Simulation summary

| Crystal | Space group | System | observed | Method | Remark | Result |
|---|---|---|---|---|---|---|
| Ba10Bi7Sb3O30 | P-1 | - | - | r2SCAN | - | n(Sb 5s) per atom summed over filled states 0.7; antimony 5s band centre (filled states only, valence band top at zero) -8.37 eV; n(Sb 5p) per atom summed over filled states 1.1; antimony 5p band centre (filled states only, valence band top at zero) -5.05 eV; n(O 2p) per atom summed over filled states 5.2; oxygen 2p band centre (filled states only, valence band top at zero) -2.77 eV |
| B2 ScIr | Pm-3m | - | volume 16.48 Å³/atom (diffraction) | PBE | - | volume 17 Å3/atom |
| Mg3Ni2Ga3 | Cmcm | - | - | r2SCAN | - | imaginary part of the interband dielectric function at 3 eV 15; imaginary part of the interband dielectric function at 5 eV 4.8 |
| MnSnGeO6 | P42nm | - | - | r2SCAN+U | - | principal component of the electric field gradient at the manganese site -1.01 ×10²¹ V/m²; Mn-site field-gradient asymmetry parameter 0.39; magnitude of C_Q(Mn) 8.04 MHz; frequency of the uppermost Mn NQR line 2.34 MHz; principal component of the electric field gradient at the tin site -5.03 ×10²¹ V/m²; Sn-site field-gradient asymmetry parameter 0.94 |
| lanthanum aluminum oxide (LaAlO3) | I4/mcm | - | LaAlO3 (R-3c): static permittivity 23.4 (single crystal, microwave) | r2SCAN | has imaginary modes | ε(0) 27 |
| copper magnesium chloride (Cu5MgCl12) | C2/m | - | - | r2SCAN+U+rVV10 | - | energy above hull (E_hull) 13 meV atom⁻¹; ρ_calc 3.35 g/cm3 |
| a-Ge0.29Sn0.27In0.23Zn0.21O1.68 | - | - | - | r2SCAN with HSE06's shift | a learned potential made the glass | calculated E_g (Tauc) 2.623 eV; refractive index n at λ = 633 nm 1.979 |
| KI(100) [Fm-3m]/CdS(11-20) [P6_3mc] interface | - | - | - | r2SCAN+rVV10 | - | work of separation W_sep 0.451 J/m^2; closest atomic contact across the interface 3.01 Å; interface dipole -1.69 eV |
| strontium rhodium phosphide (SrRh2P2) | I4/mmm | (101) surface plane, top layer P, then Rh | - | r2SCAN | - | work function φ 4.4 eV |
| barium beryllium arsenide (Ba2BeAs2) | Cmc2_1 | - | - | vdW-DF3-opt1 | - | volume 30 Å3/atom |
| MnScPaO6 | P312 | - | - | HSE06 | - | calculated minimum direct band gap 3.75 eV; calculated energy gap including spin-orbit interaction 3.59 eV |
| Rh2PtSn4 | R-3m | - | - | r2SCAN | - | G-modulus 46.3 GPa; Young's modulus 124 GPa; negative ratio of transverse to axial strain 0.34; ρ_calc 10.2 g/cm3; hydrostatic bulk modulus 131 GPa; universal anisotropy factor A_U 0.86 |
| Hg2(AsO4)F | C2/c | Gd substitutional on Hg (GdHg), on the 8f position with (x, y, z) = (0.05, 0.25, 0.49) | - | HSE06 | 4f levels left out | ε(1+/0) − E_v 2.18 eV; E_c − ε(1+/0) 0.03 eV |
| ZrSnTe3 | C2/m | - | - | HSE06 | - | magnetic moment per atom 0.0 μB/atom |
| sodium lanthanum ruthenium hydride (NaLaRuH6) | F-43m | - | - | PBEsol | - | elastic stiffness coefficient c44 34.44 GPa; ν_VRH 0.258; longitudinal acoustic velocity (polycrystalline average) 4.828 km/s; polycrystalline shear wave velocity 2.757 km/s; θ_D^el 417.3 K |
| MgHgSi2As4 | I-4 | - | - | r2SCAN | - | effective mass of electrons in the (001) plane 0.099 m0; m_e* along c 0.19 m0 |
| InGeWO6 | P4_2nm | - | - | r2SCAN+U | - | W spin moment magnitude (with SOC) 0.44 Bohr magnetons |
| YCo2SiP | I4mm | - | - | r2SCAN | - | PDOS(E_F) of yttrium 4d orbitals per eV per atom of Y 0.37; PDOS(E_F) of cobalt 3d orbitals per eV per atom of Co 0.55; PDOS(E_F) of silicon 3p orbitals per eV per atom of Si 0.19; PDOS(E_F) of phosphorus 3p orbitals per eV per atom of P 0.14 |
| TiPtAuLi intermetallic | I-4m2 | - | - | PET-MAD-S 1.6 (machine-learned potential) | - | elastic stiffness coefficient c44 38.63 GPa; ν_VRH 0.424; longitudinal acoustic velocity (polycrystalline average) 3.546 km/s; polycrystalline shear wave velocity 1.290 km/s; θ_D^el 176.0 K |
| potassium sodium antimonide (K2Na7Sb3) | I4/mmm | - | - | HSEsol | - | calculated minimum direct band gap 1.15 eV; calculated energy gap including spin-orbit interaction 0.96 eV; ρ_calc 3.07 g/cm3; decomposition energy (negative if stable) 8 meV atom⁻¹ |
| CsCe2CuSeS3 | Cmcm | - | - | r2SCAN+rVV10 | - | energy above hull (E_hull) 0.0 meV atom⁻¹; cohesive energy 5.08 eV atom⁻¹; ρ_calc 5.01 g/cm3 |
| yttrium tin telluride (YSnTe3) | C2/m | - | - | r2SCAN+rVV10 | - | PDOS(E_F) of yttrium 4d orbitals per eV per atom of Y 0.044; PDOS(E_F) of tin 5s orbitals per eV per atom of Sn 0.043; PDOS(E_F) of tin 5p orbitals per eV per atom of Sn 0.029; PDOS(E_F) of tellurium 5s orbitals per eV per atom of Te 0.002; PDOS(E_F) of tellurium 5p orbitals per eV per atom of Te 0.057 |
| La2RuSn2 intermetallic | C2/m | - | - | r2SCAN | - | average net Bader charge per La atom 1.34 e; average net Bader charge per Ru atom -0.98 e; average net Bader charge per Sn atom -0.85 e |
| thallium dysprosium indium iodide (Tl2DyInI6) | R3 | - | - | r2SCAN+rVV10 | - | average net Bader charge per Tl atom 0.63 e; average net Bader charge per Dy atom 1.89 e; average net Bader charge per In atom 0.66 e; average net Bader charge per I atom -0.64 e |
| CuInxB1−xS2 (x = 0.125) | I-42d | random mixed crystal | - | HSE06 | - | calculated energy band gap 2.8 eV |
| Y4InAl3 intermetallic | P4/mmm | - | - | r2SCAN | - | bandwidth of hyperbolic dispersion 0.00 eV; absorptive part ε_2 of the interband dielectric function averaged from 800 to 2500 nm 25 |
| lithium chromium vanadium oxide (LiCrVO4) | Imma | - | - | r2SCAN+U | - | b-axis hole effective mass 5.0 m0; m_h* (∥ a) 8.1 m0; c-axis hole effective mass 16 m0 |
| chalcopyrite MgSiP2 | - | - | - | r2SCAN | - | bulk elastic modulus 79 GPa |
| cesium potassium calcium bromide (CsKCaBr4) | I4mm | - | - | r2SCAN+rVV10 | - | energy above hull (E_hull) 53 meV atom⁻¹; cohesive energy 3.53 eV atom⁻¹; ρ_calc 3.28 g/cm3 |
| ZnCu4In intermetallic | F-43m | - | - | r2SCAN-L | doubtful: it includes the strain energy of another functional's geometry | E_form 0.0 eV atom⁻¹ |
| barium calcium yttrium oxide (BaCa2Y6O12) | P-6 | hole-type charge carriers | - | r2SCAN + SOC | The holes are so heavy that they may hop rather than move in bands, which the calculation assumes | (S²σ/τ)_max at T = 300 K 12 ×10¹⁰ W/(m K² s); (S²σ/τ)_max at T = 600 K 16 ×10¹⁰ W/(m K² s); (S²σ/τ)_max at T = 900 K 16 ×10¹⁰ W/(m K² s) |
| Mg3In intermetallic | P6_3/mmc | lattice fixed to that of Ti3In | - | r2SCAN+SOC | - | electronic density of states near the Fermi level (within about 0.2 eV) 0.387 states/eV per atom |